Simulation summary

- Sr$_3$SbO$_6$ (space group No. 148): DFT (r2SCAN) density of states at the Fermi level with spin-orbit coupling 0.51 per eV per atom
- NbPdGa (space group No. 194): DFT (r2SCAN) reflectivity at 450 nm 52 %, reflectivity at 550 nm 58 %, reflectivity at 633 nm 60 %, reflectivity at 650 nm 60 %
- K$_5$AgO$_2$S (space group No. 123), K vacancy, site 1a at 0 0 0, in the growth that favours it most: r²SCAN+rVV10 with HSE06 band edges (remark: further charges may be stable) formation energy in the 0 charge state with the Fermi level at the valence band maximum 1.39 eV, formation energy in the -1 charge state with the Fermi level at the valence band maximum 2.42 eV
- Li$_2$CoCr$_2$O$_6$ (space group No. 12): hybrid DFT (HSE06) theoretical band gap in one spin channel 4.60 eV
- CuIn$_6$Sb$_2$ (space group No. 189): DFT-LDA theoretical electronic band gap 0.0 eV
- Ca$_2$Au$_4$InAl$_3$ (space group No. 115): DFT (r2SCAN) single-crystal elastic constant C11 119 GPa, single-crystal elastic constant C12 53.3 GPa, single-crystal elastic constant C13 75.0 GPa, single-crystal elastic constant C33 130 GPa, single-crystal elastic constant C44 23.4 GPa, single-crystal elastic constant C66 22.5 GPa
- C$_2$H$_7$CeO$_8$S (space group No. 2): r²SCAN+rVV10 average volume per atom 10 A^3/atom; vs experimental value: volume = 9.84 Å³/atom (100 K, diffraction)
- LaY$_3$O$_6$ (space group No. 5), p-type carriers: r²SCAN + spin-orbit coupling (remark: The holes are so heavy that they may hop rather than move in bands, which the calculation assumes) Seebeck coefficient α for a doping density of 1e+18/cm³ at 600 K 767 uV/K, Seebeck coefficient α for a doping density of 1e+19/cm³ at 600 K 569 uV/K, Seebeck coefficient α for a doping density of 1e+20/cm³ at 600 K 371 uV/K, Seebeck coefficient α for a doping density of 1e+21/cm³ at 600 K 177 uV/K
- ditantalum pentoxide (space group No. 59), CB electrons: HSE06 + spin-orbit coupling peak relaxation-time-normalized power factor at 300 K 11 ×10¹⁰ W/(m K² s), peak relaxation-time-normalized power factor at 600 K 32 ×10¹⁰ W/(m K² s), peak relaxation-time-normalized power factor at 900 K 58 ×10¹⁰ W/(m K² s)
- Al$_2$LaZn$_3$ (space group No. 191): PET-OMat-S (machine-learned potential) shear modulus (VRH average) 33.24 GPa, Young's modulus (Voigt–Reuss–Hill average) 85.95 GPa, elastic stiffness constant C$_{11}$ 99.72 GPa, elastic stiffness constant C$_{12}$ 56.08 GPa, elastic stiffness constant C$_{13}$ 40.43 GPa, elastic stiffness constant C$_{33}$ 154.8 GPa
- Ba3Fe2NbO9 (space group P-3m1): r²SCAN+U 5d-projected local density of states at the Fermi level per eV per barium atom 0.001, 3d-projected local density of states at the Fermi level per eV per iron atom 0.14, 4d-projected local density of states at the Fermi level per eV per niobium atom 0.022, 2p-projected local density of states at the Fermi level per eV per oxygen atom 0.13
- C$_{22}$H$_{12}$MnO$_8$ (space group No. 2): r²SCAN+rVV10 single-crystal elastic constant C44 36.3 GPa, single-crystal elastic constant C55 23.3 GPa, single-crystal elastic constant C66 22.1 GPa, single-crystal elastic constant C14 -7.6 GPa, single-crystal elastic constant C15 13.3 GPa, single-crystal elastic constant C16 -3.6 GPa
- SrCa$_3$S$_4$ (space group No. 166): hybrid DFT (HSE06) theoretical electronic band gap 3.4 eV
- Cd$_8$Te$_7$Se (space group No. 216), neutral Cd vacancy, site 16e at 0.13 0.13 0.13, Cd-rich: r²SCAN+rVV10 E$_f$ (unrelaxed) 3.24 eV, total moment difference (final − initial) 0.0 μ_B
- Mg$_6$AlO$_8$ (space group No. 225): DFT (r2SCAN) principal component of the electric field gradient at the magnesium site -0.52 ×10²¹ V/m², η of the EFG at Mg 0.76, magnitude of C$_Q$(Mg) 2.50 MHz, position of the highest-frequency peak in the magnesium NQR spectrum 0.689 MHz, principal component of the electric field gradient at the aluminum site 0.00 ×10²¹ V/m²
- copper tetraborate (space group No. 63): r²SCAN+U (remark: without scattering by spins) κ$_{ph}$,a (300 K, r2SCAN+U BTE) 22.80 W m⁻¹ K⁻¹, lattice thermal conductivity along the b axis at 300 K (BTE, r2SCAN+U) 27.45 W m⁻¹ K⁻¹, phonon thermal conductivity in the c direction at 300 K from the BTE with r2SCAN+U force constants 34.05 W m⁻¹ K⁻¹, phonon thermal conductivity κ$_{ph}$ in the direction where it is highest, from the Boltzmann equation with r2SCAN+U at 300 K 34.05 W m⁻¹ K⁻¹, directionally averaged isotopically pure lattice thermal conductivity κ$_{lat}$ at 300 K from the Boltzmann transport equation with r²SCAN+U 28.84 W m⁻¹ K⁻¹
- In$_2$P$_3$N$_5$ (space group No. 119), at 2 GPa: hybrid DFT (HSE06) lowest zone-centre optic mode frequency (negative when imaginary) -447.2 1/cm
- RhIr$_3$ (space group No. 221): DFT (r2SCAN) ħω_p (intraband, unscreened) 10.01 eV, Q$_{LSP}$ (−ε′/ε″) at 633 nm 0.67, solar-weighted absorptance of an optically thick sample 19 %, fraction of daylight transmitted by a 10-nm-thick film 9 %, mean interband ε″ (800–2500 nm) 53
- VMoPt$_2$ (space group No. 123): DFT (r2SCAN) d$_{NN}$(Pt–Pt) 2.70 Å, closest V–Mo contact distance 2.70 Å
- amorphous AlYO3 on monolayer MoS2: DFT (r2SCAN) (remark: a learned potential made the glass; this method failed its lab check) ρ (insulator) 4.063 g/cm3, electronic dielectric constant of the gate insulator 3.221
- FeTi2O5 (space group Cmcm), transition: Néel: r²SCAN fit to orders Néel temperature in the mean-field approximation from a fit to the energies of magnetic configurations 150 K, Weiss constant from a fit to ordered spin states -107 K
- Mg4TeSe3 (space group R3m): r²SCAN+rVV10 shifted to the HSE06 gap theoretical absorption threshold measured from the band-gap energy 0.95 eV, direct absorption onset at α = 10 μm⁻¹ 4.56 eV, optical absorption coefficient for vertical transitions at a wavelength of 589 nm 0.00 per μm, ideal PCE at 0.5 μm absorber thickness (direct transitions only) 4.1 %
- BaAl$_3$Si (space group No. 107): MS2 (remark: doubtful: it includes the strain energy of another functional's geometry) ΔH$_f$ -0.3 eV/atom
- niobium(II) oxide (space group No. 221): PBEsol+DMFT max. long-lived d moment (PM state) 0.123 μ_B, max. instantaneous d moment 1.580 μ_B, effective mass enhancement 1.133